Calculated properties

## Zr3NbSn2C2 (P3m1)
r²SCAN results
ρλ along the worst axis: 29.2 ×10⁻¹⁶ Ω m²

## tetragonal KTlIn2Cl8 (I-4, no. 82)
r2SCAN+rVV10 results
energy above hull (E_hull): 29 meV per atom
atomization energy per atom: 3.15 eV per atom
volumetric mass density: 3.55 g/cc
formation energy per atom including spin-orbit coupling: -1.542 eV per atom

## orthorhombic MgB2C2 (Pnnm, no. 58), under +3.6% shear between [010] and [001]
HSE06 results
calculated minimum direct band gap: 2.610 eV

## triclinic ZnInGaTeSe3 (P1, no. 1)
r2SCAN + spin-orbit coupling results
900 K intrinsic carrier concentration: 3.3e+15 cm^-3

## orthorhombic iodic acid (HIO3) (P212121, no. 19), mobile electrons
HSE06 + spin-orbit coupling results
maximum power factor divided by relaxation time at 300 K: 4.7 ×10¹⁰ W/(m K² s)
maximum power factor divided by relaxation time at 600 K: 13 ×10¹⁰ W/(m K² s)
maximum power factor divided by relaxation time at 900 K: 23 ×10¹⁰ W/(m K² s)

## cubic ScZrRhCu (F-43m, no. 216), at 3 GPa
HSE06 results
remark: without LO-TO splitting
highest Γ-point phonon frequency: 241 cm⁻¹

## HgCdSeS (R3m), (11-20) surface
r²SCAN results
remark: on (11−20), next to Cd and S
ΔE‡_diss(H2*, r²SCAN): 1.04 eV
dissociative adsorption barrier of gas-phase H2 (r2SCAN): 0.977 eV
r2SCAN dissociative adsorption energy of H2 (adjacent fragments): 0.65 eV
energy of the H2 dissociation transition state with the r2SCAN functional: 0.98 eV

## cubic Zr3Cu2Zn (Fd-3m, no. 227)
r²SCAN results
remark: metallic, and in good metals electrons carry most of the heat
electron thermal conductivity ke at 300 K (WF law): 3.0 W/mK
B/G: 3.07
compressional wave velocity: 4.78 km/s
transverse speed of sound: 2.28 km/s
Debye velocity: 2.56 km/s
Debye temperature: 295 K
κph,min: 0.78 W/mK

## tetragonal Sc3Mg2Cu (P4/mmm, no. 123)
r²SCAN results
magnetic moment: 0.0 μB/atom

## trigonal CaPbTeO6 (P312, no. 149)
r2SCAN shifted to the HSE06 gap results
refractive index for 589 nm light polarised normal to the c axis: 2.01
refractive index nc at 589 nm: 1.90

## FeB-type hafnium monosilicide
r²SCAN results
volume: 17 Å3/atom
experiment: volume = 16.97 Å³/atom (diffraction)

## junction between Ga0.125In0.875As and Al0.4375In0.5625As on GaSb(001)
HSE06 + spin-orbit coupling results
conduction band offset ΔEc (positive if lower in Ga0.125In0.875As): 0.544 eV
valence band offset ΔEv (positive if lower in Al0.4375In0.5625As): 0.125 eV
calculated energy gap of Ga0.125In0.875As: 0.218 eV
calculated energy gap of Al0.4375In0.5625As: 0.887 eV

## tetragonal Cu4HfTe4 (I-42m, no. 121)
r2SCAN+rVV10 results
mean phonon frequency ⟨ω⟩ for Cu atoms: 124 cm⁻¹
mean phonon frequency ⟨ω⟩ for Hf atoms: 132 cm⁻¹
mean phonon frequency ⟨ω⟩ for Te atoms: 122 cm⁻¹

## Hf3TiIn2C2 (P3m1)
r²SCAN results
titanium electric field gradient (Vzz): 1.76 ×10²¹ V/m²
Ti quadrupolar asymmetry parameter ηQ: 0.00
magnitude of CQ(Ti): 10.5 MHz
max. NQR freq. (Ti): 2.25 MHz

## trigonal NaCaNb3Te3O18 (P-3m1, no. 164)
r²SCAN results
formation enthalpy: -2.0 eV per atom

## orthorhombic Cs3ScBi2 (Ibam, no. 72)
r2SCAN+rVV10 results
NN Sc–Bi separation: 2.96 Å
Cs–Cs nearest-neighbor distance: 3.81 Å
NN Cs–Bi separation: 3.82 Å

## tetragonal Li2LaCeF8 (I-4, no. 82)
r2SCAN+U results
Js: 0.072 T

## tetragonal YLa2Ga3 (P4/mmm, no. 123)
r²SCAN results
wavenumber of the lowest-lying optical phonon at the Brillouin zone centre (negative if imaginary): 65.74 cm⁻¹

## Sc6AsS5 (C2/m)
r²SCAN results
S 3p orbital occupancy per atom: 4.8
S 3p-band center vs. EF (occupied states): -5.61 eV

## YScZn2Sn2 (P63/mmc)
r²SCAN results
G: 46.3 GPa
Young's modulus: 114 GPa
Poisson coefficient: 0.23
volumetric mass density: 6.38 g/cc
bulk modulus B: 66.8 GPa
universal anisotropy: 0.67

## tetragonal Ni5AsSe2 (I4/mmm, no. 139)
r2SCAN+rVV10 results
incompressibility: 56 GPa

## monoclinic BiFePaO5 (C2/c, no. 15)
r2SCAN+U results
mean Bader basin volume V_Bader of Bi: 18.2 Å³
mean Bader basin volume V_Bader of Fe: 12.3 Å³
mean Bader basin volume V_Bader of Pa: 15.8 Å³
mean Bader basin volume V_Bader of O: 14.2 Å³

## Mo2PtC (P-3m1)
r²SCAN results
volume-normalised absorption cross-section of a small spherical particle in water over 400–700 nm: 12 μm²/μm³
volume-normalised absorption cross-section of a small spherical particle in water over 700–1350 nm: 3.5 μm²/μm³

## orthorhombic As3P (Cmcm, no. 63)
r²SCAN results
L* value: 80
a* coordinate in CIELAB color space: -1
CIELAB b* (+ yellow, − blue): -2
chroma C*: 2

## orthorhombic Pd3Se(100) slab (Cmcm, no. 63), slab thickness = 7.7 Å
r²SCAN results
density of electronic states g(E) within roughly 0.2 eV on either side of the Fermi level: 0.523 states/eV per atom

## trigonal CsSrMn2Cl8 (P-3, no. 147)
r2SCAN+U+rVV10 results
Drude plasma frequency: 0.35 eV
square root of the mean-square Fermi velocity: 0.45 ×10⁵ m/s
ρ0λ product: 189 ×10⁻¹⁶ Ω m²
minimum plasma frequency: 0.35 eV
largest principal value of ωp: 0.37 eV
product of bulk resistivity and mean free path (ρ0λ) along the optimal axis: 185 ×10⁻¹⁶ Ω m²

## P212121 As2O5(101) deposited on I-42d AgAlS2(110)
r2SCAN+rVV10 results
work of separation per unit area: 1.55 J/m²
smallest cross-interface atomic separation: 1.73 Å
potential step due to the interface dipole: -0.57 eV

## CrI3 (C2/m), at 300 K
r2SCAN+U+rVV10 results
Λ_median of heat-carrying phonons: 27 nm
median phonon group velocity (heat-carrying modes): 1.5 km/s
median phonon scattering time for heat-carrying modes: 17 ps

## Ti2CoCu (P4/mmm)
RPA@PBEsol results
remark: doubtful: it includes the strain energy of another functional's geometry
formation enthalpy: -0.2 eV per atom

## Mo50Si32Ta18 amorphous alloy
r²SCAN results
remark: a learned potential made the glass; not converged
Seebeck coefficient at 300 K: 0.8 μV/K

## monoclinic PuTiBr6 (C2/m, no. 12)
r2SCAN+U+rVV10 shifted to the HSE06 gap results
calculated absorption threshold measured from the band-gap energy: 0.43 eV
lowest photon energy with direct absorption coefficient α_dir ≥ 10 μm⁻¹: 3.46 eV
linear absorption coefficient (direct transitions, 589 nm): 0.00 per μm
ideal solar cell efficiency for a 0.5 μm thick absorber with direct absorption only: 7.3 %

## Li2PbCl4 (I-42d)
r²SCAN results
electron DOS mass mde: 1.3 m₀
electron effective density of states (Nc) at 300 K: 3.8e+19 cm^-3
CB1–CB2 separation: 1.48 eV
effective mass of holes: 2.1 m₀
mdh*: 7.2 m₀
effective density of states in the valence band at 300 K: 4.9e+20 cm^-3